SnGe3 (space group P-4m2, No. 115) was studied in PET-OMat-S (machine-learned potential) (remark: metallic, and in good metals electrons carry most of the heat; the lattice part leaves out scattering by electrons, so may be too high), where its Tr(κL)/3 at 300 K equals 22.53 W/m-K, its basal-plane (⊥ c) lattice thermal conductivity at T = 300 K equals 23.17 W/m-K, its lattice thermal conductivity in the c direction at 300 K equals 21.24 W/m-K and its isotopically pure lattice thermal conductivity κ_pure at 300 K, averaged over x, y and z equals 24.39 W/m-K.
SrClBr (space group P4/nmm) was studied in PET-MAD-S 1.6 (machine-learned potential), where its Tr(κL)/3 at 300 K equals 1.534 W/m-K, its basal-plane (⊥ c) lattice thermal conductivity at T = 300 K equals 1.583 W/m-K, its lattice thermal conductivity in the c direction at 300 K equals 1.437 W/m-K and its isotopically pure lattice thermal conductivity κ_pure at 300 K, averaged over x, y and z equals 1.538 W/m-K.
kesterite CZTSe (-1% biaxial strain parallel to (001)) was studied in PET-MAD-S 1.6 (machine-learned potential), where its Tr(κL)/3 at 300 K equals 5.761 W/m-K, its basal-plane (⊥ c) lattice thermal conductivity at T = 300 K equals 5.667 W/m-K, its lattice thermal conductivity in the c direction at 300 K equals 5.950 W/m-K and its isotopically pure lattice thermal conductivity κ_pure at 300 K, averaged over x, y and z equals 5.817 W/m-K. In experiments on unstrained Cu2ZnSnSe4 (I-4), the thermal conductivity is 3.2 W/(m K) and the thermal conductivity is 3.3 W/(m K) (300 K).
Within PET-OMat-S+D3(BJ) (machine-learned potential), B3N2As (space group I-4m2) (at 2.5 GPa) is found to have a Tr(κL)/3 at 300 K of 98.15 W/m-K, a basal-plane (⊥ c) lattice thermal conductivity at T = 300 K of 121.2 W/m-K and an isotopically pure lattice thermal conductivity κ_pure at 300 K, averaged over x, y and z of 102.9 W/m-K.